DFT results

formula  space group  theory  result  experimental value
rhombohedral KInCr₂O₈  R3̄  r²SCAN  shear elastic modulus 22 GPa; tensile modulus 51 GPa  -
BaCrO4  Cmcm  r²SCAN  shear elastic modulus 14.3 GPa; tensile modulus 38.8 GPa; Poisson's ratio 0.35; theoretical density 3.91 g/cc; bulk modulus under hydrostatic loading 43.2 GPa; universal anisotropy index (5G_V/G_R + K_V/K_R − 6) 10  BaCrO4 (Pnma): bulk modulus 53.3 GPa (powder, synchrotron X-ray diffraction in a diamond-anvil cell with helium); BaCrO4 (phase not stated): density 4.498 g/cm³ (288 K, orthorhombic)
tetragonal LaFe₄Ga₈  I4/mmm  r²SCAN  shear elastic modulus 59.2 GPa; tensile modulus 148 GPa; Poisson's ratio 0.25; theoretical density 7.63 g/cc; bulk modulus under hydrostatic loading 98.6 GPa; universal anisotropy index (5G_V/G_R + K_V/K_R − 6) 0.16  -
orthorhombic BaMg₅Al₂  Immm  r²SCAN  shear elastic modulus 25.7 GPa; tensile modulus 62.7 GPa; Poisson's ratio 0.22; theoretical density 2.47 g/cc; bulk modulus under hydrostatic loading 37.3 GPa; universal anisotropy index (5G_V/G_R + K_V/K_R − 6) 0.89  -
A15 W₃Si  Pm3̄n  r²SCAN  shear elastic modulus 153 GPa; tensile modulus 392 GPa  -
orthorhombic EuH₂  Pnma  r²SCAN  shear elastic modulus 30.5 GPa; tensile modulus 74.7 GPa; Poisson's ratio 0.22; theoretical density 6.38 g/cc; bulk modulus under hydrostatic loading 44.7 GPa; universal anisotropy index (5G_V/G_R + K_V/K_R − 6) 0.03  bulk modulus 39.9 GPa (powder, compression in helium)
Sc3Mg2Ga4  C2/m  r²SCAN  shear elastic modulus 47.5 GPa; tensile modulus 117 GPa; Poisson's ratio 0.23; theoretical density 4.51 g/cc; bulk modulus under hydrostatic loading 69.9 GPa; universal anisotropy index (5G_V/G_R + K_V/K_R − 6) 0.66  -
hexagonal Ti₄AlC₂S  P6̄m2  r²SCAN  shear elastic modulus 133 GPa; tensile modulus 314 GPa; Poisson's ratio 0.18; theoretical density 4.32 g/cc; bulk modulus under hydrostatic loading 162 GPa; universal anisotropy index (5G_V/G_R + K_V/K_R − 6) 0.01  -
tetragonal MgRuGa  I4mm  r²SCAN  shear elastic modulus 64 GPa; tensile modulus 156 GPa  -
monoclinic C₁₀H₁₂Cl₂N₂Si  C2/c  r2SCAN+rVV10  shear elastic modulus 2.9 GPa; tensile modulus 8.1 GPa; Poisson's ratio 0.40; theoretical density 1.50 g/cc; bulk modulus under hydrostatic loading 12.3 GPa; universal anisotropy index (5G_V/G_R + K_V/K_R − 6) 6.1  -
rhombohedral HfNb₂Cr₈Al  R3m  r²SCAN  shear elastic modulus 82.7 GPa; tensile modulus 221 GPa; Poisson's ratio 0.33; theoretical density 8.17 g/cc; bulk modulus under hydrostatic loading 220 GPa; universal anisotropy index (5G_V/G_R + K_V/K_R − 6) 0.10  -
triclinic (NO)(PF₆)  P1̄  r2SCAN+rVV10  shear elastic modulus 11 GPa; tensile modulus 28 GPa  -
monoclinic ordered BaSb₀.₅As₀.₅  Cm  r2SCAN+rVV10  shear elastic modulus 18.0 GPa; tensile modulus 45.9 GPa; Poisson's ratio 0.28; theoretical density 5.39 g/cc; bulk modulus under hydrostatic loading 34.2 GPa; universal anisotropy index (5G_V/G_R + K_V/K_R − 6) 1.0  -
tetragonal AuGaAl  P4/nmm  r²SCAN  shear elastic modulus 28.6 GPa; tensile modulus 78.3 GPa; Poisson's ratio 0.37; theoretical density 8.84 g/cc; bulk modulus under hydrostatic loading 101 GPa; universal anisotropy index (5G_V/G_R + K_V/K_R − 6) 0.47  -
rhombohedral PbCdF₆  R3̄  r²SCAN  shear elastic modulus 13.8 GPa; tensile modulus 33.1 GPa; Poisson's ratio 0.20; theoretical density 5.76 g/cc; bulk modulus under hydrostatic loading 15.1 GPa; universal anisotropy index (5G_V/G_R + K_V/K_R − 6) 5.4  -
monoclinic PtAsS₄  C2/m  r2SCAN+rVV10  shear elastic modulus 21.5 GPa; tensile modulus 54.9 GPa; Poisson's ratio 0.28; theoretical density 5.54 g/cc; bulk modulus under hydrostatic loading 31.0 GPa; universal anisotropy index (5G_V/G_R + K_V/K_R − 6) 5.2  -